Computed values

Rb5Au3O2 (Pbam) / HSE06 / calculated bandgap 1.99 eV
CrPS4 (C2/m) / HSE06 / calculated bandgap 2.21 eV; vs experiment: optical gap = 1.4 eV (optical absorption edge)
MgCdSTe (P3m1), +0.5% uniaxial strain along [0001] / HSEsol / calculated bandgap 1.45 eV
K2PdCd2Cl8 (C2/m) / B1WC / calculated bandgap 3.26 eV
KCrSnS4 (Pm) / HSE06 / calculated bandgap 2.03 eV
Rb3ScNb2O8 (P-3m1) / r2SCAN / calculated bandgap 4.48 eV
CsAsH (C2/m) / PBEsol / calculated bandgap 0.45 eV
DyYGeCl2 (P3m1) / HSE06 (remark: 4f levels left out) / calculated bandgap 0.40 eV
Sr2La6Cu7FeO20 (Pm) / HSE06 / calculated bandgap 1.44 eV
TbAc2InO6 (P2_1/c) / HSE06 (remark: 4f levels left out) / calculated bandgap 5.07 eV
TiTa2SnSe8 (P2/m) / r2SCAN / calculated bandgap 0.00 eV
CsGe8H (P2/m) / HSE06 / calculated bandgap 0.94 eV